Computed values

Within r2SCAN+rVV10, C2H5Cu2N5O5S (space group P21/c, monoclinic) is found to have a B/G of 2.10, a longitudinal speed of sound of 4.53 km/s, a transverse elastic wave velocity vt of 2.44 km/s, an average acoustic velocity of 2.73 km/s, a T_Debye of 385 K and a κL,min of 1.2 W m⁻¹ K⁻¹.
Mn2CoSi (space group F-43m, cubic) (fixed Mn2CoZn cell) was studied in r2SCAN+rVV10, where its magnetic moment equals 2.20 μB/atom.
Within HSE, Zn2Ga3AlO8 (space group R-3m) is found to have a computed electronic band gap of 4.73 eV.
Within r2SCAN+rVV10, BaTi4Te8 (space group R-3m) is found to have a Vzz(Ba) of -6.86 ×10²¹ V/m², an EFG asymmetry (Ba) of 0.00, a size of the Ba NMR quadrupolar coupling CQ of 39.2 MHz and a highest zero-field quadrupole resonance frequency of the Ba nuclei of 19.6 MHz.
bcc plutonium was studied in GGA-PBEsol (remark: not the ground state; doubtful), where its average volume per atom equals 24.7 Å^3/atom. Experimentally, Pu (P21/m) has a volume of 20.04 Å³/atom (diffraction).
Within PET-OMat-S (machine-learned potential), Sr2AgGa (space group R3m, rhombohedral) is found to have a K0 of 20 GPa.
Electrons in Ba3Sr2Si2N6 (space group C2/c) was studied in HSE06+SOC, where its Seebeck coefficient S at room temperature and doping concentration 1e+18 cm⁻³ equals -407 μV K⁻¹, its Seebeck coefficient S at room temperature and doping concentration 1e+19 cm⁻³ equals -216 μV K⁻¹ and its Seebeck coefficient S at room temperature and doping concentration 1e+20 cm⁻³ equals -69 μV K⁻¹.
Within r²SCAN, LiSiC2 (space group I-4m2) is found to have a ΔHf of 0.41 eV per atom.
The (10-11) surface of Cu2MnTi3S8 (space group R-3m) (ending in half a plane of Ti over Cu) was studied in r²SCAN, where its shift of the outer Ti atoms toward the vacuum, relative to the slab midplane equals -0.43 Å.
CaScGe (space group P4/nmm, tetragonal) was studied in r²SCAN, where its 3d orbital population per Sc atom (occupied states) equals 1.9, its centroid of the occupied Sc 3d PDOS (EF = 0) equals -1.55 eV, its 4s orbital population per Ge atom (occupied states) equals 1.6, its centroid of the occupied Ge 4s PDOS (EF = 0) equals -8.30 eV, its 4p orbital population per Ge atom (occupied states) equals 4.0 and its centroid of the occupied Ge 4p PDOS (EF = 0) equals -2.01 eV.
Within DFT-LDA, Ni3SnGe2 (space group P6/mmm, hexagonal) is found to have a magnetic moment of 0.00 μB/atom.
CaAu8Zn2 (space group C2/m, monoclinic) was studied in r²SCAN, where its D(EF) with spin-orbit interaction equals 0.22 per eV per atom.